According to r²SCAN+rVV10, SnHgK2Se4 (space group I-42m, tetragonal) (for T = 300 K) has a κ_lat of 0.79 W m-1 K-1, a lattice thermal conductivity κl in the absence of isotopic disorder of 0.80 W m-1 K-1, a lattice contribution to the thermal conductivity with 100 nm grains of 0.64 W m-1 K-1, a lattice thermal diffusivity αL of 0.56 mm²/s, a constant-volume heat capacity of 1.43 MJ/(m³ K) and a heat-capacity-weighted anharmonic linewidth (% of frequency) of 5.4.
According to r²SCAN, MnGa2PuO8 (space group Cmmm) has a ΔHf of -2.17 eV atom⁻¹.
At the HSE06 fit to orders, Monte Carlo level, Fe5LiO4F8 (space group Cmmm, orthorhombic) (remark: classical, and 576 K with the quantum factor) shows a Néel point from a fit to magnetic orders with the HSE06 hybrid functional of 411 K.
According to r²SCAN, PdAsO4 (space group Pnc2) has an average spin moment ms per Pd site including the moments it induces of 1 μ_B.
At the r²SCAN with HSE06 band edges level, an Al vacancy (VAl) in Al2CS (space group P-4m2, tetragonal) (remark: further charges may be stable) shows a N_unpaired (q = +3) of 0.00, a N_unpaired (q = +2) of 1, a N_unpaired (q = +1) of 0.00 and a N_unpaired (q = -1) of 2.
At the r²SCAN+U level, a neutral O vacancy (Vac(O)) in nickel orthovanadate (space group Cmce, orthorhombic) (under oxygen-rich conditions) shows a ΔEf of 4.98 eV.
At the r²SCAN level, Hf2ZrNi (space group P4/mmm) shows an ε2^inter(0.5 eV) of 88, an ε2^inter(0.75 eV) of 74, an ε2^inter(1 eV) of 50, an ε2^inter(1.25 eV) of 40, an ε2^inter(1.5 eV) of 34 and an ε2^inter(2 eV) of 21.
According to HSE06 + spin-orbit coupling, electrons in ZnGa2SeS3 (space group P1) has an absolute Seebeck coefficient S(T = 600 K) at doping level N = 1e+18 cm⁻³ of -395 uV/K, an absolute Seebeck coefficient S(T = 600 K) at doping level N = 1e+19 cm⁻³ of -206 uV/K and an absolute Seebeck coefficient S(T = 600 K) at doping level N = 1e+20 cm⁻³ of -72 uV/K.
At the PBEsol+DMFT level, MnBi2S4 (space group I41/amd) shows a highest long-lived on-site d-electron moment in the paramagnetic (PM) phase of 4.683 μ_B and a max. instantaneous d moment of 4.718 μ_B.
According to r²SCAN+rVV10, SnCu2TlCl8 (space group P-1, triclinic) has a splitting between the top valence band and the next same-spin band of 0.26 eV.
At the r²SCAN+rVV10 level, SrCaMgSbP (space group Cmc21) shows a C11 of 91.4 GPa, a C12 of 25.8 GPa, a C13 of 32.9 GPa, a C22 of 70.6 GPa, a C23 of 23.5 GPa and a C33 of 79.2 GPa.
According to r²SCAN+rVV10 with HSE06 band edges, MgF2 (110) deposited on LiF (100) has a VBM of MgF2 relative to LiF of 0.207 eV and a CBM of MgF2 relative to LiF of -2.01 eV.
According to GGA-PBEsol, a (10-11)-oriented surface of HfSc (space group P-6m2, hexagonal) has a surface energy σ of 1.63 J m-2.
At the HSE level, Na at an interstitial site (Na(i)) in glassy Ge–O (33.3 at.% Ge and 66.7 at.% O) (site-averaged) (remark: this method failed its lab check; a learned potential made the glass; only 2 of 6 sites gave a value) shows a donor level (0/+1) above Ev of 5.17 eV and a donor level (0/+1) below Ec of 0.11 eV.
According to r²SCAN, CuBa3Si2 (space group Pnma, orthorhombic) has a bare plasma frequency ωpl of 1.54 eV, a root-mean-square Fermi velocity of 2.28 ×10⁵ m/s, a ρλ of 50.1 ×10⁻¹⁶ Ω m², a min. plasma freq. of 0.60 eV, a largest intraband plasma frequency of 2.40 eV and a resistivity scaling figure of merit ρλ for the best axis of 21.5 ×10⁻¹⁶ Ω m².
At the r²SCAN level, In2MgSc (space group Cmcm, orthorhombic) shows a wavelength of the reflectance dip of 480 nm and a reflectivity at the bottom of the spectral dip of 54 %.
At the r²SCAN level, GaIrFe4 (space group P4/mmm, tetragonal) shows an ε2^inter(0.5 eV) of 63, an ε2^inter(0.75 eV) of 35, an ε2^inter(1 eV) of 34, an ε2^inter(1.25 eV) of 32, an ε2^inter(1.5 eV) of 28 and an ε2^inter(2 eV) of 23.
At the HSE level, SnCd2SiAs4 (space group I-4, tetragonal) shows a calculated bandgap of 0.92 eV.
According to r²SCAN, Ga2In6Mg (space group Immm, orthorhombic) has a DOS(EF) of 0.37 per eV per atom.
According to HSE, migration of the Ga interstitial in orthorhombic disilicon dinitride oxide (q=+1) has a ΔEm ([0 0 1] direction) of 0.60 eV.
At the r²SCAN level, Zn3PtIr2Y2La (space group Amm2, orthorhombic) shows an electronic density of states N(EF) with SO coupling of 0.49 per eV per atom and an E_coh (SOC) of 4.60 eV atom⁻¹.
According to r²SCAN+rVV10 with HSE06 band edges, I4/mmm TiGa3(112) on Pbcn BiVO4(010) (remark: this method failed a lab check: a barrier's change between two metals on one substrate) has an EF − Ev at the interface of 3.22 eV.
At the DD-RSH-CAM level, Cu2ZnI4 (space group I-42m) (-1% uniaxial strain along [100]) shows a calculated direct gap Eg,dir of 4.143 eV. Experimentally, Cu2ZnI4 (I-42m) has a band gap of 3.1 eV (film, optical absorption).
According to r²SCAN, Au5Pd2La4 (space group P2/m, monoclinic) has a calculated bandgap of 0.00 eV.
At the r²SCAN+U and HSE06 level, MnZnO2 (space group I-42d, tetragonal) shows an ion-clamped dielectric constant of 3.93, an ionic dielectric constant of 4.52, an index of refraction (n) of 1.98, a double refraction of 0.003, a reflectance in the transparent region below the gap of 0.108 and an optical polarizability of 5.90 Å³ per formula unit.
At the r²SCAN + spin-orbit coupling level, holes in LuScO3 (space group P63/mmc) shows an absolute Seebeck coefficient S(T = 600 K) at doping level N = 1e+18 cm⁻³ of 742 uV/K, an absolute Seebeck coefficient S(T = 600 K) at doping level N = 1e+19 cm⁻³ of 545 uV/K, an absolute Seebeck coefficient S(T = 600 K) at doping level N = 1e+20 cm⁻³ of 352 uV/K and an absolute Seebeck coefficient S(T = 600 K) at doping level N = 1e+21 cm⁻³ of 185 uV/K.
According to r²SCAN, Ni5Fe6Ca4 (space group P-62m, hexagonal) has a mass density of 5.13 g/cc, an E_hull (compound itself excluded from the hull) of 175 meV per atom, a cohesive energy Ec of 3.88 eV atom⁻¹ and a density of states at the Fermi level of 0.98 per eV per atom.
At the vdW-DF-C09 level, CoMoGe (space group P6_3mc, hexagonal) (pressurized to 6 GPa) shows a density of electronic states g(E) within roughly 0.2 eV on either side of the Fermi level of 1.040 states/eV per atom.
At the r²SCAN level, Bi2In8Rh (space group Cm, monoclinic) shows a Vzz(Rh) of 1.85 ×10²¹ V/m² and a Rh quadrupolar asymmetry parameter ηQ of 0.50.
According to r²SCAN, RbHS (space group P21/m) (+1.5% biaxial strain in the (010) plane) (remark: doubtful: two programs disagree under PBEsol) has a static εr of 6.0.
At the HSE level, ScYSr2Se4 (space group P2/m, monoclinic) shows a calculated bandgap of 0.00 eV.
According to r²SCAN+U+rVV10, WLiCl6 (space group P1, triclinic) has a band gap pressure coefficient of -74.9 meV/GPa, a calculated volume deformation potential of the band gap aV of 1.09 eV, a calculated direct-gap volume deformation potential aV of 1.08 eV, a relative change in magnetic moment per unit volumetric strain, (dM/M)/(dV/V) of 0.03 and a bulk modulus of 14.5 GPa.